{"compound": "InCu2Sn", "space_group": "P-6m2", "method": "DFT (PBEsol)", "lowest zone-centre optic mode frequency (negative when imaginary) [1/cm]": 117.3, "e-ph resistivity at room temperature (I ∥ ab) [uOhm cm]": 5.224, "ρph(300 K) along c [uOhm cm]": 8.057, "electron-phonon coupling constant λ": 0.334, "electron mean free path at room temperature [nm]": 16.45}
{"compound": "hexagonal MnAs", "space_group": "P6₃/mmc, hexagonal", "method": "r2SCAN meta-GGA", "ΔEf [eV atom⁻¹]": -0.42, "lab value": "MnAs (hexagonal, P63/mmc): formation enthalpy -57 kJ/mol (298 K)"}
{"compound": "hexagonal CuAl", "space_group": "P6̄m2, hexagonal", "method": "DFT (PBEsol)", "e-ph resistivity at room temperature (I ∥ ab) [uOhm cm]": 8.024, "ρph(300 K) along c [uOhm cm]": 7.180, "electron-phonon coupling constant λ": 0.249, "electron mean free path at room temperature [nm]": 18.72, "lab value": "CuAl (C2/m): resistivity 11.4 μΩ cm, resistivity 8.7 μΩ cm (295 K)"}
{"compound": "tetragonal KBa₂NPo", "space_group": "P4/mmm, tetragonal", "method": "r2SCAN+rVV10", "calculated density [g/cm^3]": 5.50, "formation energy ΔEcp relative to the most competing phases [meV per atom]": 129, "atomisation energy per atom [eV atom⁻¹]": 3.46, "density of states at the Fermi energy [per eV per atom]": 0.29}
{"compound": "orthorhombic Fe(OH)Cl", "space_group": "Cmc2₁, orthorhombic", "method": "r2SCAN+U+rVV10", "calculated density [g/cm^3]": 3.48, "formation energy ΔEcp relative to the most competing phases [meV per atom]": 47}
{"compound": "K2NaScAs2", "space_group": "Ibam", "method": "HSEsol", "net spin moment [Bohr magnetons per atom]": 0.00}
{"compound": "tetragonal Li₄VO₄F", "space_group": "I4̄, tetragonal", "method": "r2SCAN meta-GGA", "ΔEf [eV atom⁻¹]": -2.66}
{"compound": "alpha-Bi₂Se₃", "system": "free-standing 2D crystal, thickness of 3 layers", "method": "PBE+D3(BJ)", "energy of cleavage [J/m^2]": 0.41}
{"compound": "UBeSi", "space_group": "P63/mmc", "method": "r2SCAN meta-GGA", "mean atomic volume [A^3/atom]": 17.6}
{"compound": "orthorhombic RbAsO₂", "space_group": "Pbcm, orthorhombic", "method": "r2SCAN+rVV10", "ΔEf [eV atom⁻¹]": -1.68}
{"compound": "rhombohedral Li₃CuRh₄O₈", "space_group": "R3̄m, rhombohedral", "method": "r2SCAN meta-GGA", "mean atomic volume [A^3/atom]": 9.6}
{"compound": "rhombohedral BiInSe₂I", "space_group": "R3m, rhombohedral", "method": "r2SCAN+rVV10", "mean atomic volume [A^3/atom]": 32.6}